Computed values

PdS [P4_2/mmc]; TM; mean atomic volume 19 A^3/atom [measured: PdS (P42/m): volume = 17.07 Å³/atom (diffraction)]
Cd2SeTe [I-42d]; r2SCAN; mean atomic volume 32 A^3/atom
AlPd6Nb [P4/mmm]; r2SCAN; mean atomic volume 15 A^3/atom
Be7Si2O11 [C222]; r2SCAN; mean atomic volume 8 A^3/atom
K4CePu3O12 [P-1]; r2SCAN; mean atomic volume 16 A^3/atom
SrGa2Po4 [I422]; PBEsol; mean atomic volume 34 A^3/atom
Al3Cu3Ag [R3m]; vdW-DF2; mean atomic volume 16 A^3/atom
InZr2Sc [P4/mmm]; r2SCAN; mean atomic volume 22 A^3/atom
K2Np3SnS8 [R3m]; r²SCAN+rVV10; mean atomic volume 31 A^3/atom
SrThNb2O8 [I-4]; r2SCAN; mean atomic volume 14 A^3/atom
YErO2Te [P2_1/m]; r2SCAN; mean atomic volume 20 A^3/atom
Cr3LiN4 [P6_3/mmc], no spin; r2SCAN; mean atomic volume 8 A^3/atom